Calculated properties

- orthorhombic FeN2 [Pnnm]: DFT (r2SCAN) incompressibility 203 GPa; vs measured: bulk modulus = 344 GPa (powder X-ray diffraction in a diamond anvil cell)
- rock-salt SrTe [Fm-3m], +2.4% biaxial strain in the (110) plane: DFT-PBEsol incompressibility 31 GPa; vs measured: SrTe (Fm-3m): bulk modulus = 40 GPa (powder, high-pressure X-ray diffraction)
- zinc blende GaAs: PBE+D3(BJ) incompressibility 68 GPa; vs measured: bulk modulus = 75 GPa (cubic)